Values from experiment

compound	volume of the conventional unit cell (experimental) [Å³]
Cu3VS4 (P-43m, Z = 1)	154.9
C9H14Br (P-1, Z = 2, 173 K, diffraction)	443.3
Rb2CoI4 (P21/m, Z = 2, diffraction)	609.2
GaMo4Se8 (F-43m, Z = 4, diffraction)	1053
BaCO3 (Pnma, 20 atoms per cell, diffraction)	304.5
Cr2Al (C11b, I4/mmm, 6 atoms per cell)	78.1
Ag2CoAlF7 (Imma, 44 atoms per cell, powder)	560
B12As2 (rhombohedral, alpha-boron related, R-3m, hexagonal axes, 42 atoms per cell, hexagonal setting, powder X-ray diffraction)	387.7
PtS (cooperite, P42/mmc, 4 atoms per cell, 298 K, X-ray diffraction)	73.56
LaRhSi3 (BaNiSn3-type tetragonal, I4mm, Z = 2, 300 K, powder X-ray diffraction)	179.3
C6H9P2O6N2Cl (P-1, Z = 2, 100 K, diffraction)	536
C7H5Cl5OTi (P-1, Z = 2, 123 K, diffraction)	591.1
LiCaFeF6 (P-31c, Z = 2, powder X-ray diffraction)	222.8
PH3O4 (P212121, 64 atoms per cell, 295 K, diffraction)	542.3
Al2Cu (I4/mcm, Z = 4, powder XRD)	179.1
Rb2MnF5 (tetragonal, P4/mmm, 8 atoms per cell, 298 K, X-ray diffraction)	154.2
C10H14Cd2Cl4CuN4O8 (P-1, 43 atoms per cell, 190 K, diffraction)	532.8
AlHg2SbCl4 (Pbcn, 64 atoms per cell, 293 K, diffraction)	1843
As (orthorhombic black-phosphorus type, Cmce, 8 atoms per cell, X-ray diffraction)	180
GeO2 (α, quartz type (C8), P3121, Z = 3)	121.8
FeGe (cubic B20, P213, Z = 4, 290 K)	103.9
Cr (Im-3m, 2 atoms per cell, 293 K)	23.99
Ba2YbB2ClO6 (P21/m, 24 atoms per cell, diffraction)	376.8
Er(OH)3 (hexagonal, P63/m, Z = 2)	117.8